[DFT-PBEsol] hexagonal close-packed osmium (Os): lowest optical phonon frequency at Γ (imaginary shown as negative) = 165.4 cm^-1, orientation-averaged linear thermal expansion coefficient αL(300 K) = 4.707 10⁻⁶/K, α⊥c(300 K) = 4.195 10⁻⁶/K, CTE ∥ c at 300 K = 5.730 10⁻⁶/K, heat-capacity-weighted average of the mode Grüneisen parameters at 300 K = 2.186, heat capacity at constant pressure (300 K) = 24.24 J/(mol K) [observed: linear thermal expansion coefficient = 4.57 10⁻⁶/K (hcp), linear thermal expansion coefficient = 4.9 10⁻⁶/K (hcp, in the basal plane), linear thermal expansion coefficient = 5.9 10⁻⁶/K (hexagonal, powder, along c, 323 K, X-ray diffraction), Grüneisen parameter = 2 (close-packed), heat capacity = 24.7 J/(mol K) (298.15 K, evaluated compilation)]
[PBEsol, quasi-harmonic to first order, at constant pressure, with the electrons' part, if any] ordered CsMg0.5Hg0.5F3 (Fm-3m): molar heat capacity Cp at 300 K using the PBEsol functional = 118.5 J/(mol K)
[PET-OMAD-S (machine-learned potential)] CaNi2Si2 (I4/mmm): lowest optical phonon frequency at Γ (imaginary shown as negative) = 135.4 cm^-1, orientation-averaged linear thermal expansion coefficient αL(300 K) = 13.83 10⁻⁶/K, heat-capacity-weighted average of the mode Grüneisen parameters at 300 K = 1.802, heat capacity at constant pressure (300 K) = 113.65 J/(mol K), entropy at 298.15 K = 131.50 J/(mol K)
[DFT-PBEsol] ordered Mg2Si0.25Ge0.75 (Pm-3m): orientation-averaged linear thermal expansion coefficient αL(300 K) = 15.09 10⁻⁶/K, heat-capacity-weighted average of the mode Grüneisen parameters at 300 K = 1.363, heat capacity at constant pressure (300 K) = 70.20 J/(mol K), entropy at 298.15 K = 86.25 J/(mol K)
[DFT-PBEsol] HfRh3 (Pm-3m): lowest optical phonon frequency at Γ (imaginary shown as negative) = 135.8 cm^-1, orientation-averaged linear thermal expansion coefficient αL(300 K) = 7.967 10⁻⁶/K, heat-capacity-weighted average of the mode Grüneisen parameters at 300 K = 2.166, heat capacity at constant pressure (300 K) = 98.84 J/(mol K), entropy at 298.15 K = 136.00 J/(mol K)
[a learned potential, harmonic, at constant volume, on a structure that the potential relaxed and DFT didn't] Cs3Li2GeAs3 (P-62m): harmonic vibrational heat capacity at T = 298 K using a machine-learning force field (MLFF) = 210.6 J/(mol K)
[DFT-PBEsol] B20 iron monosilicide (FeSi): lowest optical phonon frequency at Γ (imaginary shown as negative) = 212.6 cm^-1, orientation-averaged linear thermal expansion coefficient αL(300 K) = 6.909 10⁻⁶/K, heat-capacity-weighted average of the mode Grüneisen parameters at 300 K = 1.565, heat capacity at constant pressure (300 K) = 41.48 J/(mol K), entropy at 298.15 K = 36.76 J/(mol K) [observed: linear thermal expansion coefficient = 13 10⁻⁶/K (298 K), heat capacity = 49.2 J/(mol K) (298 K), standard entropy = 11 cal/(mol K) (ε, 298 K)]
[a learned potential, quasi-harmonic to first order, at constant pressure, on a structure that the potential relaxed and DFT didn't] PrAlO3 (R-3c): MLIP-predicted specific heat at constant pressure at 300 K = 93.5 J/(mol K)
[PET-OMAD-S (machine-learned potential)] B6ScTi2 (R-3m): orientation-averaged linear thermal expansion coefficient αL(300 K) = 5.656 10⁻⁶/K, heat-capacity-weighted average of the mode Grüneisen parameters at 300 K = 1.189, heat capacity at constant pressure (300 K) = 137.43 J/(mol K), entropy at 298.15 K = 88.875 J/(mol K)
[DFT-PBE] Pt (Fm-3m): orientation-averaged linear thermal expansion coefficient αL(300 K) = 9.564 10⁻⁶/K, heat-capacity-weighted average of the mode Grüneisen parameters at 300 K = 2.644, heat capacity at constant pressure (300 K) = 26.05 J/(mol K), entropy at 298.15 K = 42.76 J/(mol K) [observed: linear thermal expansion coefficient = 9 10⁻⁶/K (at STP), Grüneisen parameter = 2.54 (fcc, 298 K, from expansion, compressibility and heat capacity), heat capacity = 25.9 J/(mol K) (fcc, 298 K), standard entropy = 41.8 J/(mol K) (fcc, 298 K)]
[PBEsol, harmonic] MgF2 (magnesium difluoride) (P-31m): ratio of upper to lower edge frequency of the lowest phonon band gap (PBEsol, 1 if no gap) = 1, zero-point vibrational energy calculated with PBEsol = 58.5 meV atom⁻¹, vibrational contribution to the entropy at T = 298 K from DFT-PBEsol = 57.6 J/(mol K), vibrational heat capacity at 298 K from PBEsol harmonic phonon calculations = 61.2 J/(mol K) [observed: MgF2 (P42/mnm): heat capacity = 61.6 J/(mol K) (298 K); MgF2 (sellaite, P42/mnm): standard entropy = 57.24 J/(mol K) (298 K)]
[a learned potential, harmonic, on a structure that the potential relaxed and DFT didn't] LiBH4 (P212121): ω_upper/ω_lower of the lowest phonon gap (MLIP, 1 if none) = 1.03, zero-point vibrational energy (ZPVE) from a machine-learning interatomic potential = 189.6 meV atom⁻¹, vibrational contribution to the entropy at T = 298 K (ML potential) = 70.2 J/(mol K) [observed: LiBH4 (Pnma): standard entropy = 75.84 J/(mol K) (298.15 K, quoted from the HSC 5.1 thermochemical database)]
[DFT-PBE] CsCl-type LiAg (Pm-3m): orientation-averaged linear thermal expansion coefficient αL(300 K) = 35.05 10⁻⁶/K, heat-capacity-weighted average of the mode Grüneisen parameters at 300 K = 1.863, heat capacity at constant pressure (300 K) = 48.34 J/(mol K), entropy at 298.15 K = 71.32 J/(mol K)
[a learned potential, harmonic, on a structure that the potential relaxed and DFT didn't] Al3B4Li3O12 (I-43d), element: Li: ω_upper/ω_lower of the lowest phonon gap (MLIP, 1 if none) = 1.02, zero-point vibrational energy (ZPVE) from a machine-learning interatomic potential = 106.8 meV atom⁻¹, vibrational contribution to the entropy at T = 298 K (ML potential) = 301 J/(mol K), MLIP-predicted mean lithium phonon frequency = 347 cm^-1, 1D u_rms (Li, 298 K, ML potential) = 0.125 angstrom
[DFT-PBE] B1 strontium monoselenide (SrSe): orientation-averaged linear thermal expansion coefficient αL(300 K) = 15.65 10⁻⁶/K, heat-capacity-weighted average of the mode Grüneisen parameters at 300 K = 1.497, heat capacity at constant pressure (300 K) = 49.66 J/(mol K), entropy at 298.15 K = 83.62 J/(mol K)
[PET-MAD, anharmonic (SCPH), at 300 K, on a structure that the potential relaxed and DFT didn't] AlBO3 (aluminium orthoborate) (P2_1/c), temperature: 300: MLIP-based SCPH volume V at T = 300 K = 7.82 A^3/atom, lattice vibrational entropy at T = 300 K (SCPH, ML force field) = 42.5 J/(mol K) [observed: AlBO3 (R-3c): volume = 7.91 Å³/atom (diffraction)]
[PET-OMAD, quasi-harmonic to first order, at constant pressure (on a structure that the potential relaxed and DFT didn't)] half-Heusler FeSbTa (F-43m): MLIP-predicted specific heat at constant pressure at 300 K = 70.2 J/(mol K)
[PBEsol, harmonic, at constant volume] CuDy2RbSe4 (Cmcm): vibrational heat capacity at 298 K from PBEsol harmonic phonon calculations = 192.8 J/(mol K)
[PET-OMAD, anharmonic (SCPH), at 300 K (on a structure that the potential relaxed and DFT didn't)] KCdF3 (potassium cadmium trifluoride) (R-3c), temperature: 300: MLIP-based SCPH volume V at T = 300 K = 16.66 A^3/atom, lattice vibrational entropy at T = 300 K (SCPH, ML force field) = 171.5 J/(mol K) [observed: KCdF3 (Pnma): volume = 16.13 Å³/atom (diffraction)]
[r2SCAN, harmonic] AgInS2 (silver indium disulfide) (R-3m), element: Ag: r2SCAN ratio of the top to the bottom of the first phonon gap (1 if gapless) = 1, phonon zero-point energy computed with the r2SCAN functional = 27.4 meV atom⁻¹, phonon entropy at 298 K calculated with r2SCAN = 154.0 J/(mol K), silver phonon band centre ωav (r2SCAN) = 64 cm^-1, silver mean force constant ⟨F⟩ calculated with r2SCAN = 29 N/m, one-dimensional root-mean-square displacement of silver at 0 K from r2SCAN = 0.0521 angstrom
[PBEsol, quasi-harmonic to first order, at constant pressure] HoIn3 (Pm-3m): molar heat capacity Cp at 300 K using the PBEsol functional = 102.0 J/(mol K)
[PET-MAD, quasi-harmonic to first order, at constant pressure, on a structure that the potential relaxed and DFT didn't] CuIn2KS4 (I-4m2): MLIP-predicted specific heat at constant pressure at 300 K = 188.0 J/(mol K)
[PBEsol, harmonic] CsRbSe (P4/nmm): ratio of upper to lower edge frequency of the lowest phonon band gap (PBEsol, 1 if no gap) = 1.07, zero-point vibrational energy calculated with PBEsol = 12.8 meV atom⁻¹, vibrational contribution to the entropy at T = 298 K from DFT-PBEsol = 163.8 J/(mol K), vibrational heat capacity at 298 K from PBEsol harmonic phonon calculations = 74.1 J/(mol K)
[DFT-PBEsol] NbSb2 (niobium diantimonide) (C2/m): lowest optical phonon frequency at Γ (imaginary shown as negative) = 94.26 cm^-1, orientation-averaged linear thermal expansion coefficient αL(300 K) = 7.714 10⁻⁶/K, heat-capacity-weighted average of the mode Grüneisen parameters at 300 K = 1.392, heat capacity at constant pressure (300 K) = 72.21 J/(mol K), entropy at 298.15 K = 103.02 J/(mol K)
[DFT-PBEsol] rock salt hafnium(IV) carbide (HfC) (Fm-3m): orientation-averaged linear thermal expansion coefficient αL(300 K) = 5.274 10⁻⁶/K, heat-capacity-weighted average of the mode Grüneisen parameters at 300 K = 1.578, heat capacity at constant pressure (300 K) = 37.92 J/(mol K), entropy at 298.15 K = 39.16 J/(mol K) [observed: linear thermal expansion coefficient = 6.73 10⁻⁶/K (face-centred cubic), heat capacity = 37.4 J/(mol K) (B1), standard entropy = 41.21 J/(mol K) (298 K)]
[DFT-PBEsol] B2 caesium bromide (CsBr): orientation-averaged linear thermal expansion coefficient αL(300 K) = 50.12 10⁻⁶/K, heat-capacity-weighted average of the mode Grüneisen parameters at 300 K = 2.229, heat capacity at constant pressure (300 K) = 54.48 J/(mol K), entropy at 298.15 K = 114.08 J/(mol K) [observed: linear thermal expansion coefficient = 48 10⁻⁶/K (cubic, single crystal), Grüneisen parameter = 1.984 (CsCl type, single crystal, 298 K, ultrasonic pulse), heat capacity = 52.93 J/(mol K) (298 K), standard entropy = 113 J/(mol K) (298 K)]
[a learned potential, harmonic, at constant volume, on a structure that the potential relaxed and DFT didn't] CoLiP (P4/nmm): harmonic vibrational heat capacity at T = 298 K using a machine-learning force field (MLFF) = 63.6 J/(mol K)
[DFT-PBEsol] LuNi2Sb2Y (P-4m2): orientation-averaged linear thermal expansion coefficient αL(300 K) = 10.43 10⁻⁶/K, heat-capacity-weighted average of the mode Grüneisen parameters at 300 K = 1.661, heat capacity at constant pressure (300 K) = 145.08 J/(mol K), entropy at 298.15 K = 208.80 J/(mol K)
[PET-OMAD-S (machine-learned potential)] cubic perovskite CsCdF3 (Pm-3m): lowest optical phonon frequency at Γ (imaginary shown as negative) = 74.05 cm^-1, orientation-averaged linear thermal expansion coefficient αL(300 K) = 15.38 10⁻⁶/K, heat-capacity-weighted average of the mode Grüneisen parameters at 300 K = 1.310, heat capacity at constant pressure (300 K) = 118.35 J/(mol K), entropy at 298.15 K = 184.85 J/(mol K)
[PBEsol, harmonic] SrGaSnH (P3m1), element: Sr: ratio of upper to lower edge frequency of the lowest phonon band gap (PBEsol, 1 if no gap) = 1.07, zero-point vibrational energy calculated with PBEsol = 58.0 meV atom⁻¹, vibrational contribution to the entropy at T = 298 K from DFT-PBEsol = 127.6 J/(mol K), mean vibration frequency ⟨ω⟩ of strontium atoms with the PBEsol functional = 100 cm^-1, strontium mean force constant ⟨F⟩ calculated with PBEsol = 58 N/m, Sr RMS thermal displacement per Cartesian direction at 0 K from PBEsol = 0.0465 angstrom
[r2SCAN, quasi-harmonic to first order, at constant pressure, with the electrons' part, if any] AsPdSc (P-62m): heat capacity at constant pressure at 300 K (r2SCAN) = 73.2 J/(mol K)
[PET-OMAD-S (machine-learned potential)] NiSe2 (nickel diselenide) (Pa-3): lowest optical phonon frequency at Γ (imaginary shown as negative) = 96.04 cm^-1, orientation-averaged linear thermal expansion coefficient αL(300 K) = 14.91 10⁻⁶/K, heat-capacity-weighted average of the mode Grüneisen parameters at 300 K = 1.950, heat capacity at constant pressure (300 K) = 72.96 J/(mol K), entropy at 298.15 K = 100.68 J/(mol K) [observed: heat capacity = 18.04 cal/(mol K) (298 K), standard entropy = 24.74 cal/(mol K) (pyrite, powder, 298.15 K, calorimetry)]